* Ta3W5 [Im-3m]: EAM (force field) B0 260 GPa
* Mg2Ga9Sn [P4/mmm]: r2SCAN unscreened Drude plasma energy 8.39 eV, unscreened plasma energy (minimum over polarisation directions) 7.88 eV, ħω of the lowest plasmon 13.59 eV, quasi-static Q_LSPR (−ε1/ε2) at 633 nm 2.4, opaque-surface solar absorptance α_sol 10 %, visible light transmittance of a 10 nm film 9 %
* sinoite (disilicon dinitride oxide), silicon-site boron (BSi): r²SCAN with HSE06 band edges (remark: further charges may be stable) ZPL (e⁻ capture at q = 0) 4.92 eV, relaxation energy for electron capture in charge state 0 0.99 eV, mean phonon energy ħω for electron capture at q = 0 103 meV, lower limit of the Huang-Rhys parameter for electron capture at q = 0 9.6, classical barrier for nonradiative electron capture in the 0 charge state 3.91 eV, peak emission energy Eem for electron capture at charge 0 (if radiative) 3.93 eV
* AsCd2FSe4 [P1]: r²SCAN+rVV10 mean atomic volume 26 A^3/atom
* Cu4Fe3Ni [P-4m2]: r2SCAN (remark: doubtful: it includes the strain energy of another functional's geometry) E_form 0.1 eV per atom
* TiTaCr [Amm2]: r2SCAN net magnetization 0.2 Bohr magnetons per atom
* CaCl6Pa [R-3]: r²SCAN+rVV10 convex hull distance ΔE_hull 23 meV/atom, atomization energy per atom 4.58 eV per atom, theoretical density 3.50 g/cc, formation enthalpy with spin-orbit coupling -2.463 eV per atom
* Sb2Te5 [C2/m], hole-type charge carriers: r²SCAN + SOC (remark: The undoped crystal's own electrons and holes change the coefficient by 10 μV/K or more up to 10¹⁹ per cm³ at 600 K and up to 10¹⁹ at 900 K, and the second set's often at heavier doping and lower temperature too. Those values, of which some even have their sign reversed, hang on the gap, and on giving electrons and holes the same relaxation time. r2SCAN usually makes a gap too narrow. HSE06 gives these bands a gap of 0.49 eV) Seebeck coefficient at 300 K and a carrier concentration of 1e+18 cm⁻³ 422 μV K⁻¹, Seebeck coefficient at 300 K and a carrier concentration of 1e+19 cm⁻³ 233 μV K⁻¹, Seebeck coefficient at 300 K and a carrier concentration of 1e+20 cm⁻³ 86 μV K⁻¹, Seebeck coefficient at 300 K and a carrier concentration of 1e+21 cm⁻³ 23 μV K⁻¹
* Mo6Ti [R-3m]: r2SCAN λ at the reflectance dip 410 nm, reflectance at the dip 55 %
* anatase TiO2 [I41/amd]: PBEsol B0 191 GPa [lab value: bulk modulus = 183 GPa (anatase)]
* FeO4Ru (10-1) surface [P21/c], terminated by 2 O, with FeRu beneath: r2SCAN surface formation energy 1.3 J/m2
* barium metasilicate [R-3m]: r2SCAN nearest-neighbour bond length d(Si–O) 1.79 Å, nearest-neighbour bond length d(Ba–O) 2.78 Å
* AlIn2Pt9 [P4/mmm]: r2SCAN C_abs/V of a small sphere in water (400–700 nm) 11 μm²/μm³, C_abs/V of a small sphere in water (700–1350 nm) 4.0 μm²/μm³
* wurtzite GaN [P63mc], In on Ga's site next to interstitial Be: HSE06 binding energy Eb for p-type limit, EF = Ev (isolated defects minus complex) 0.30 eV, binding energy Eb for EF = Ev + Eg/2 (isolated defects minus complex) 0.30 eV, binding energy Eb for n-type limit, EF = Ec (isolated defects minus complex) 0.30 eV, binding energy Eb for neutral pair from neutral constituents (isolated defects minus complex) 0.30 eV
* AlFeO3 [R-3]: r²SCAN+U theoretical density 4.63 g/cc, E_hull (compound itself excluded from the hull) 38 meV/atom
* AgCuSe4Y2 [Pm], (001) biaxial strain, ε = -2.4%: PBEsol mean atomic volume 23 A^3/atom
* BaIn2O4 [P21/c]: LDA E_form -2.2 eV per atom
* Ag8Ca3In [R3m]: r2SCAN E_form -0.2 eV per atom
* Mg4MnTe5 [I-4]: r²SCAN+rVV10 and HSE06 elastic constant C16 5.1 GPa
* lanthanum pyrosilicate [C2/m]: r2SCAN average La Bader charge 2.25 e, average Si Bader charge 3.32 e, average O Bader charge -1.59 e
* cubic perovskite strontium ferrate(IV), uniaxial [001] strain of +1.5%: HISS net magnetization 0.8 Bohr magnetons per atom [lab value: unstrained SrFeO3 (Pm-3m): saturation moment per atom = 0.7 μB (in a saturating field, 4 K, pulsed-field magnetization along [111])]
* Ge6SSe2Te3 [C2/m]: PET-MAD-S 1.6 (machine-learned potential) mean atomic volume 24 A^3/atom
* FeGaNbNi [F-43m], neutral gallium monovacancy (VGa), 32-atom simulation cell: PBEsol average nearest-neighbor outward relaxation at the defect site -0.057 Å, maximum host-atom displacement 0.076 Å
* AgCl6CsHg2 [C2/c]: r²SCAN+rVV10 calculated direct gap Eg^dir 2.62 eV, calculated band gap with SOC 2.52 eV